Compound, Symmetry, System, Functional, Remark, Result, lab value
(PCl3)(P4O10), R3, -, r²SCAN+D4, -, ρ 2.08 g/cm³; E_compound − E_competing phases 76 meV atom⁻¹, -
RuSi4P4, C2, -, r2SCAN, -, ρ 3.70 g/cm³; E_compound − E_competing phases 85 meV atom⁻¹; cohesive energy 4.60 eV per atom, -
LuCuS2, P21/c, -, r²SCAN+rVV10, -, atomic volume 17.6 Å3/atom, LuCuS2 (Pnma): volume 20.06 Å³/atom (diffraction)
cubic rhenium trioxide, Pm-3m, -, LDA, doubtful, average DOS within approximately ±0.2 eV of the Fermi level 0.210 states/eV per atom, -
Ga2PAs, P-4m2, under +0.75% shear between [110] and [001], PBE, -, lowest zone-center optical phonon frequency (negative if imaginary) 70.05 cm⁻¹, -
Zr2Se3S, Pm, -, HSE06+D3, -, calculated smallest direct gap 0.99 eV; ρ 5.37 g/cm³; E_compound − E_competing phases 2 meV atom⁻¹, -
rock-salt calcium sulfide, Fm-3m, "(111) in-plane biaxial strain of +1.6%, no out-of-plane cell relaxation", PBEsol, -, strain energy 4.986 meV atom⁻¹; half-trace of the in-plane stress tensor (compression negative) 2.185 GPa, -
K3As7, P1, -, r2SCAN, -, high-frequency dielectric constant ε_∞ (r2SCAN) 5.27, -